Compound, Symmetry, System, Theory, Remark, Result, observed
La₂MgZn₂, "Cmmm, #65", -, DFT (r2SCAN), -, elastic stiffness C44 20.4 GPa; elastic stiffness C55 22.3 GPa; elastic stiffness C66 33.9 GPa, -
Ag₃NbS₄, "P4̄3m, #215", -, r2SCAN+rVV10 and r2SCAN, -, vibrational frequency with the highest IR intensity 386 cm^-1; infrared intensity IIR of the strongest IR-active phonon 553 km/mol; total infrared absorption intensity 588 km/mol; largest ωLO among the polar modes 397 cm^-1, -
Ba₂AuGa₇, "P4̄m2, #115", -, DFT (r2SCAN), -, elastic shear modulus 26.8 GPa; modulus of elasticity 69.4 GPa; negative ratio of transverse to axial strain 0.29; crystal density 7.09 g cm⁻³; bulk modulus −V(∂P/∂V) 56.1 GPa; universal anisotropy factor AU 0.13, -
fcc Ag(110)/monoclinic ZrS₃(001), -, -, r2SCAN+rVV10, this method failed a lab check: work of separation, interface separation energy 0.89 J m-2, -
Mn₂WGe, "I4/mmm, #139", -, DFT (r2SCAN), -, orbital-resolved DOS at EF for Mn 3d (eV⁻¹ per Mn atom) 0.42; orbital-resolved DOS at EF for W 5d (eV⁻¹ per W atom) 0.59; orbital-resolved DOS at EF for Ge 4s (eV⁻¹ per Ge atom) 0.007; orbital-resolved DOS at EF for Ge 4p (eV⁻¹ per Ge atom) 0.097, -
In₃GaTeSe₃, "Pm, #6", -, r2SCAN+D3(BJ), doubtful: it includes the strain energy of another functional's geometry, ΔHf -0.5 eV atom⁻¹, -
Na3Ag3W2O6F6, R-3, -, DFT (r2SCAN), -, compression modulus 58 GPa, -
Pca21 ZrO2(100) on I4/mmm CaO2(001), -, -, r2SCAN+rVV10 with HSE06 band edges, -, valence band offset ΔEv (positive if lower in CaO₂) -0.76 eV, -
Gd2S3-type Sc₂O₃, "Pnma, #62", -, hybrid DFT (HSE06), -, clamped-ion dielectric permittivity ε(∞) 4.67; refr. index 2.16; optical anisotropy Δn 0.071; reflectance in the transparent region below the gap 0.135; αe 6.79 Å³ per formula unit, "Sc2O3 (Ia-3): electronic permittivity = 4 (square of refractive index), refractive index = 1.96 (polycrystal, at 1060 nm)"
cubic Li₂Se(110) on top of tetragonal AlInP₂(100) [zincblende (110)], -, -, r2SCAN+rVV10 with HSE06 band edges, -, valence band offset ΔEv (positive if lower in AlInP₂) -1.03 eV; conduction band offset ΔEc (positive if lower in AlInP₂) 0.459 eV, -
CdPuF₅, "C2/c, #15", -, DFT (r2SCAN), -, abs(m_spin) on Pu (SOC) 4.19 Bohr magnetons; net spin moment with SOC 4.86 μB per formula unit, -
half-Heusler TiPtGe, -, "(001)-plane biaxial strain: +1.6%, cell clamped out of plane", DFT (LDA), -, calculated energy gap 0.8 eV, -
ZnGaGeN₃, "P2₁, #4", -, DFT (r2SCAN), -, V/N 11 Å³ per atom, -
Ho2NiSn6, Cmmm, -, DFT (r2SCAN), -, phonon energy at which the cumulative resistivity at 77 K reaches 50% of its total 12 meV, -
Bi₂Sn₃Te₆, "R3̄m, #166", -, r2SCAN+rVV10, -, convex hull distance ΔE_hull 3 meV atom⁻¹; cohesive energy (E_coh) 3.05 eV atom⁻¹; crystal density 7.00 g cm⁻³; formation enthalpy with spin-orbit coupling -0.238 eV atom⁻¹, -
Cu₂PtIn, "P4/mmm, #123", -, DFT (r2SCAN), -, V/N 15 Å³ per atom, -
V₂Se₃Te, "P6̄m2, #187", cell parameters taken from Mo₂Se₃Te, r2SCAN+D3(BJ), -, N(E) within ~0.4 eV of EF 0.347 states/eV per atom; spin polarization near EF -14.88 %; max. atomic spin moment ms 1.123 Bohr magnetons, -
Ti₂Sn, "P6₃/mmc, #194", -, mTASK, -, calculated energy gap 0.0 eV, -
MgZnS2, Pmn21, at 600 K, DFT (r2SCAN), -, frequency at which the normalised accumulated lattice thermal conductivity reaches 50% 53 cm^-1; frequency at which the normalised accumulated lattice thermal conductivity reaches 90% 136 cm^-1, -
LuMn2Sn2, I4/mmm, -3% biaxial strain in the (100) plane, hybrid DFT (HSE06), not the ground state, V/N 22 Å³ per atom, -
C18H14FNO2, P-1, -, r2SCAN+rVV10, -, ΔHf -0.2 eV atom⁻¹, -
V4Mn3Rh, P4/mmm, -, DFT (r2SCAN), -, ΔHf -0.2 eV atom⁻¹, -
LiCa₂ScSe₄, "P2/m, #10", -, DFT (r2SCAN), -, hole mass along the b-axis 0.57 m₀; effective mass of holes in the a direction 0.72 m₀; out-of-plane hole effective mass (⊥ ab) 1.4 m₀, -
KUBr₅, "C2/c, #15", -, hybrid DFT (HSE06), -, calculated minimum direct band gap 3.25 eV, -
V5Fe6Zn, Immm, -, DFT (r2SCAN), -, maximum ρλ over the transport axes 15.5 ×10⁻¹⁶ Ω m²; transport spin polarization Pt 23 %, -
MgSi₂₃, "Pm3̄n, #223", -, DFT (r2SCAN), -, vibrational free energy at 50 K 57 meV atom⁻¹; vibrational free energy at 100 K 56 meV atom⁻¹; vibrational free energy at 200 K 46 meV atom⁻¹; vibrational free energy at 298 K 29 meV atom⁻¹; vibrational free energy at 600 K -63 meV atom⁻¹; vibrational free energy at 1000 K -241 meV atom⁻¹, -
AgMn₄O₈, "C2/m, #12", -, r2SCAN+U, -, net spin moment 1.0 μ_B/atom, -
C₄H₆N₇NaO₂, "P2₁/c, #14", self-localized hole, r2SCAN+rVV10, -, polaron binding energy 0.40 eV; energy level above the valence band maximum 0.96 eV; energy cost of the lattice distortion 0.56 eV; hopping activation energy Ea 0.40 eV, -
Pm-3m Ni3Ge(110) on I4/mmm Ba2ZrO4(001), -, -, r2SCAN+rVV10 with HSE06 band edges, this method failed a lab check: a barrier's change between two metals on one substrate, φBn 1.43 eV; φBp 3.18 eV, -
AgAuAlGaSe₄, "I4̄, #82", -, hybrid DFT (HSE06), -, V/N 25 Å³ per atom, -
Tl6MgCl8, Fm-3m, -, r2SCAN+rVV10, -, ΔHf -1.4 eV atom⁻¹, -
Sr₄Ca₃Ag, "P4/mmm, #123", -, DFT (r2SCAN), -, average net Bader charge per Sr atom 0.94 e; average net Bader charge per Ca atom -0.65 e; average net Bader charge per Ag atom -1.73 e, -